{"compound": "orthorhombic rubidium zirconium arsenide (Rb2ZrAs2)", "space_group": "Ibam", "method": "r2SCAN+rVV10", "E above hull [meV atom⁻¹]": 8, "atomization energy per atom [eV per atom]": 3.60, "ρ [g/cc]": 3.77}
{"compound": "triclinic Br6 Cs1 H1 Tc1", "space_group": "P-1", "method": "r2SCAN+rVV10", "E above hull [meV atom⁻¹]": 35, "atomization energy per atom [eV per atom]": 2.94, "ρ [g/cc]": 4.51}
{"compound": "rhombohedral SrY2Al9 intermetallic", "space_group": "R-3m", "method": "DFT-r2SCAN", "CIELAB lightness L*": 84, "a* value": 3, "CIELAB b* (+ yellow, − blue)": 1, "colour coordinate C* (CIELAB)": 3}
{"compound": "Nb6AlSn", "space_group": "Pm-3", "method": "AM05", "remark": "doubtful: it includes the strain energy of another functional's geometry", "enthalpy of formation [eV per atom]": -0.2}
{"compound": "CoMn3O8", "space_group": "P63mc", "method": "r2SCAN+U", "second-order elastic constant C11 [GPa]": 313, "second-order elastic constant C12 [GPa]": 107, "second-order elastic constant C13 [GPa]": 92.5, "second-order elastic constant C33 [GPa]": 230, "second-order elastic constant C44 [GPa]": 83.1}
{"compound": "CsSeCN", "space_group": "Pnma", "method": "r2SCAN+rVV10", "bandgap pressure coefficient α_P [meV/GPa]": -95.1, "calculated hydrostatic deformation potential of the gap (dE_g/dlnV) [eV]": 1.53, "calculated direct-gap volume deformation potential a_V [eV]": 1.56, "bulk modulus B [GPa]": 16.1}
{"compound": "cubic VCr2Fe intermetallic", "space_group": "F-43m", "method": "DFT-r2SCAN", "Bader volume averaged over V sites [Å³]": 11.3, "Bader volume averaged over Cr sites [Å³]": 13.2, "Bader volume averaged over Fe sites [Å³]": 14.3}
{"compound": "LaPdTl", "space_group": "P-62m", "method": "DFT-r2SCAN", "shear modulus μ [GPa]": 25.1, "elastic modulus [GPa]": 68.1, "lateral contraction ratio ν": 0.36, "ρ [g/cc]": 10.1, "bulk modulus B [GPa]": 79.0, "universal anisotropy index (5G_V/G_R + K_V/K_R − 6)": 0.50}
{"compound": "monoclinic barium silver indium telluride (BaAgInTe3)", "space_group": "P21/m", "method": "r2SCAN+rVV10", "K/μ": 3.68, "longitudinal sound velocity [km/s]": 2.75, "sound velocity v_T (shear mode) [km/s]": 1.23, "average sound velocity [km/s]": 1.39, "Debye temperature T_D [K]": 126, "κ_ph,min [W/m-K]": 0.27}
{"compound": "HoTl3", "space_group": "Pm-3m", "method": "DFT-r2SCAN", "unscreened plasma energy of the conduction electrons [eV]": 6.60, "lowest volume plasmon energy E_p [eV]": 10.85, "Q_LSP (−ε′/ε″) at 633 nm": 1.1, "absorptance averaged over the solar spectrum in the opaque limit [%]": 23, "light transmittance τ_v of a 10 nm layer [%]": 24, "mean interband ε″ (800–2500 nm)": 50}
{"compound": "CuHg2InS4", "space_group": "Cm", "system": "-3.6% biaxial strain in the (100) plane", "method": "DFT-PBEsol", "volume [Å³/atom]": 22}
{"compound": "wurtz-stannite Li2CdSiS4", "method": "DFT-r2SCAN", "remark": "signs depend on the cell's orientation", "electro-optic coefficient r33 [pm/V]": -1.45, "electro-optic coefficient r51 [pm/V]": 1.02, "electro-optic coefficient r23 [pm/V]": 0.92, "electro-optic coefficient r13 [pm/V]": 0.87, "electro-optic coefficient r42 [pm/V]": 0.57}
{"compound": "orthorhombic ruthenium sesquisilicide", "method": "r2SCAN shifted to the HSE06 gap", "calculated energy difference ΔE (absorption onset minus band gap) [eV]": 0.68, "direct absorption onset at α = 10 μm⁻¹ [eV]": 2.09, "direct absorption coefficient at 589 nm [per μm]": 12, "limiting efficiency of a 0.5-micrometre-thick solar cell based on the direct absorption spectrum [%]": 16.0}
{"compound": "cubic antiperovskite Mg3NSb", "method": "optB88-vdW", "volume [Å³/atom]": 17}
{"compound": "tetragonal Ti2MnGa2 intermetallic", "space_group": "P4/mbm", "method": "DFT-r2SCAN", "absorption cross section per unit volume of a small sphere in water from 400 to 700 nm [μm²/μm³]": 15, "absorption cross section per unit volume of a small sphere in water from 700 to 1350 nm [μm²/μm³]": 5.6}
{"compound": "rhombohedral Cu1 P1 S3", "space_group": "R-3", "method": "r2SCAN+rVV10", "V_zz(Cu) [×10²¹ V/m²]": -0.36, "η_Q(Cu)": 0.00, "unsigned quadrupole coupling constant (QCC) of Cu [MHz]": 1.92, "highest Cu NQR frequency [MHz]": 0.962, "V_zz(P) [×10²¹ V/m²]": -1.43, "η_Q(P)": 0.00}
{"compound": "C15H9BrN2O3S", "space_group": "P-1", "method": "r2SCAN+rVV10", "occupation n_2p per N atom": 2.7, "occupied N 2p band center relative to the valence band maximum [eV]": -5.37, "occupation n_3p per S atom": 3.8, "occupied S 3p band center relative to the valence band maximum [eV]": -3.35, "occupation n_4p per Br atom": 5.0, "occupied Br 4p band center relative to the valence band maximum [eV]": -2.16}
{"compound": "wakefieldite (yttrium orthovanadate)", "method": "mBJ", "calculated maximum bandgap in the neighbourhood of the Fermi energy [eV]": 3.832, "calculated E_gap (HOMO-LUMO) [eV]": 3.832, "experimental value": "band gap 3.8 eV (zircon, single crystal, optical absorption and reflectance)"}
{"compound": "SrPd4In8", "space_group": "I4/mmm", "method": "DFT-r2SCAN", "Sr 4d partial density of states at the Fermi level per eV per Sr atom": 0.55, "Pd 4d partial density of states at the Fermi level per eV per Pd atom": 0.25, "In 5s partial density of states at the Fermi level per eV per In atom": 0.074, "In 5p partial density of states at the Fermi level per eV per In atom": 0.27}
{"compound": "rhombohedral Pd2PtAu2 intermetallic", "space_group": "R-3m", "method": "DFT-r2SCAN", "⟨q_Bader⟩(Pd) [e]": 0.08, "⟨q_Bader⟩(Pt) [e]": -0.10, "⟨q_Bader⟩(Au) [e]": -0.03}
{"compound": "hexagonal uranium germanide (U5Ge4)", "space_group": "P63/mcm", "method": "DFT-r2SCAN", "magnetic moment [Bohr magnetons per atom]": 1.7}
{"compound": "monoclinic bismuth phosphide (BiP5)", "space_group": "P21/m", "method": "r2SCAN + spin-orbit coupling", "remark": "The undoped crystal's own electrons and holes change the coefficient by 10 μV/K or more up to 10²⁰ per cm³ at 300 K, up to 10²⁰ at 600 K and up to 10²⁰ at 900 K, and the second set's often at heavier doping and lower temperature too. Those values, of which some even have their sign reversed, hang on the overlap, and on giving electrons and holes the same relaxation time. r2SCAN can close a real gap. HSE06 gives these bands no gap", "undoped Seebeck coefficient along the third-best conducting direction at 300 K [μV/K]": -33, "undoped Seebeck coefficient along the third-best conducting direction at 600 K [μV/K]": -52, "undoped Seebeck coefficient along the third-best conducting direction at 900 K [μV/K]": -61}
{"compound": "TmH2", "space_group": "Fm-3m", "method": "DFT-r2SCAN", "λ at the reflectance dip [nm]": 650, "dip reflectance [%]": 1}
{"compound": "Cd5OS4", "space_group": "I-4m2", "system": "holes", "method": "r2SCAN + spin-orbit coupling", "remark": "The undoped crystal's own electrons and holes change the coefficient by 10 μV/K or more up to 10¹⁸ per cm³ at 900 K, and the second set's often at heavier doping and lower temperature too. Those values hang on the gap, and on giving electrons and holes the same relaxation time. r2SCAN usually makes a gap too narrow", "peak thermoelectric power factor per relaxation time at 300 K [×10¹⁰ W/(m K² s)]": 12, "peak thermoelectric power factor per relaxation time at 600 K [×10¹⁰ W/(m K² s)]": 25, "peak thermoelectric power factor per relaxation time at 900 K [×10¹⁰ W/(m K² s)]": 42}
{"compound": "KNa6Au4", "space_group": "P-6m2", "method": "DFT-r2SCAN", "DOS at the Fermi level (SOC included) [per eV per atom]": 0.38}
{"compound": "amorphous Si0.89Al0.11O0.497N0.965", "method": "r2SCAN with HSE06's shift", "remark": "a learned potential made the glass", "calculated optical gap E_opt from Tauc extrapolation [eV]": 4.726, "refractive index n at λ = 633 nm": 1.867}
{"compound": "Fe5O2F8", "space_group": "P21/c", "method": "r2SCAN+U", "enthalpy of formation [eV per atom]": -2.3}
{"compound": "hexagonal hafnium titanium oxide (Hf2TiO3)", "space_group": "P-62m", "method": "DFT-r2SCAN", "volume [Å³/atom]": 12}
{"compound": "monoclinic bromine pentafluoride", "space_group": "P21/c", "method": "r2SCAN+rVV10", "enthalpy of formation [eV per atom]": -1.0}
{"compound": "Li3As", "space_group": "P63/mmc", "method": "r2SCAN+U+rVV10", "calculated band gap E_g [eV]": 1.0}
{"compound": "monoclinic lead palladium bromide (Pb2PdBr6)", "space_group": "P21/c", "system": "hole transport", "method": "r2SCAN + spin-orbit coupling", "remark": "The undoped crystal's own electrons and holes change the coefficient by 10 μV/K or more up to 10¹⁸ per cm³ at 900 K, and the second set's often at heavier doping and lower temperature too. Those values hang on the gap, and on giving electrons and holes the same relaxation time. r2SCAN usually makes a gap too narrow. HSE06 gives these bands a gap of 2.34 eV", "peak thermoelectric power factor per relaxation time at 300 K [×10¹⁰ W/(m K² s)]": 7.9, "peak thermoelectric power factor per relaxation time at 600 K [×10¹⁰ W/(m K² s)]": 9.5, "peak thermoelectric power factor per relaxation time at 900 K [×10¹⁰ W/(m K² s)]": 9.2}
{"compound": "cubic cesium hexachlororhenate", "space_group": "Fm-3m", "method": "r2SCAN+rVV10 and HSE06", "frequency of the strongest IR mode [1/cm]": 300, "intensity of the strongest infrared line [km/mol]": 614, "total IR intensity [km/mol]": 843, "max. polar LO freq. [1/cm]": 322}